Calculated properties

- NbTiWCo [P4mm]: DFT-r2SCAN volume per atom 15.1 Å³/atom
- Sr2Cu4SnSb3 [P-4m2]: DFT-r2SCAN B0 67 GPa
- Cs3TlMn2Br9 [P-3m1, #164]: r2SCAN+U+rVV10 theoretical band gap in the presence of spin-orbit coupling 0.00 eV
- PtInSi [P4/nmm, #129]: DFT-r2SCAN Si 3p orbital occupancy per atom 2.6, normalized first moment of the occupied Si 3p projected density of states about EF -4.44 eV
- WRuIr2 [I-4m2, #119]: DFT-HSE06 lowest zone-centre optic mode frequency (negative when imaginary) 100.3 1/cm
- Pb on GaSb(110): r2SCAN with HSE06 band edges (remark: this method failed a lab check: a barrier's change between two contacts on one III–V crystal; this method failed a lab check: a barrier's change between two nitrides or other such compounds on Si or Ge) n-type Schottky barrier height 0.523 eV, p-type Schottky barrier height 0.0141 eV
- Dy(H2PO2)3 [C2/m, #12]: r2SCAN+rVV10 shifted to the HSE06 gap static refractive index n(0) 1.61, high-frequency dielectric constant ε∞ 2.58, RI at 589 nm 1.62, Δn(λ → ∞) 0.031, optical anisotropy Δn (589 nm) 0.032, Abbe number 58
- Bi7Sb5 [Cm, #8]: r2SCAN+rVV10 Bi-6s N(EF) per eV per Bi atom 0.003, Bi-6p N(EF) per eV per Bi atom 0.009, Sb-5s N(EF) per eV per Sb atom 0.001, Sb-5p N(EF) per eV per Sb atom 0.020
- GaVO4 [Cmcm]: DFT (LDA) hole eff. mass (directional harmonic avg.) 1.703 m0
- Ca2(BO3)(OH)·H2O [P1, #1]: DFT-HSE06 theoretical bandgap 5.96 eV
- Mg4IrAuIn2 [P-6m2, #187]: DFT-r2SCAN density of states within about 0.2 eV of the Fermi energy 0.344 states/eV per atom
- Mg5Ta3N8 [R-3m], (0001) surface, ending in half a plane of Mg over 4 N: DFT-r2SCAN workfunction 3.60 eV
- barytocalcite barium calcium carbonate, free carriers (electrons): r2SCAN+SOC 600 K Seebeck coefficient when doped to 1e+18 carriers per cubic centimeter -701 μV K⁻¹, 600 K Seebeck coefficient when doped to 1e+19 carriers per cubic centimeter -503 μV K⁻¹, 600 K Seebeck coefficient when doped to 1e+20 carriers per cubic centimeter -307 μV K⁻¹, 600 K Seebeck coefficient when doped to 1e+21 carriers per cubic centimeter -129 μV K⁻¹
- ZrMoN [P31m, #157]: PBEsol+DMFT largest screened d-shell local moment in the paramagnetic phase 0.066 μ_B, maximum short-time (τ = 0) d-shell moment 1.761 μ_B, mass enhancement m*/m 1.077
- La2Ni4InGa [P-3m1, #164]: DFT-r2SCAN formation energy -0.41 eV per atom
- HgPb3S2SeTe [I4mm, #107]: PET-MAD-S 1.6 (machine-learned potential) volume per atom 29.3 Å³/atom
- CsAmMo2O8 [Pccm, #49]: DFT-r2SCAN hole eff. mass (a direction) 23 m0
- BaRuRhGe2 [I-4m2, #119]: DFT-r2SCAN Im ε_inter at ħω = 3 eV 13, Im ε_inter at ħω = 5 eV 5.5
- Zn2SnSe4 [I-4], Zn vacancy, site 2a at 0 0 0, in the growth that favours it most: r2SCAN+rVV10 with HSE06 band edges (remark: further charges may be stable) formation energy at the VBM for charge state 0 1.70 eV, formation energy at the VBM for charge state -1 2.28 eV, formation energy at the VBM for charge state -2 3.21 eV
- Cs2SnAs2O6 [P-3m1, #164], at 300 K: DFT-r2SCAN median group velocity vg of the heat carriers in the direction of maximum thermal conductivity 1.8 km/s, median lifetime of phonons carrying heat along the best-conducting direction 3.1 ps
- Ti3Cu4 [I4/mmm], Cu and Ti on each other's sites, charge: 0: DFT-r2SCAN E_f (close antisite pair) 1.72 eV
- In3GaTe2SeS [Cm]: r2SCAN+D3(BJ) Se–neighbour distance averaged over the 3 closest atoms 2.567 Å, S–neighbour distance averaged over the 3 closest atoms 2.548 Å
- SrTi2Nb2O6 [P4/mmm, #123]: r2SCAN+U electronic density of states at the Fermi level N(EF) 0.15 per eV per atom
- MgCd4S5 [I-4, #82], ion: Mn2+, site: Cd: a hybrid's calculation of manganese's light (HSE06 ΔSCF on r2SCAN+U's structure, scaled to measurement) luminescence energy of divalent manganese 2.2 eV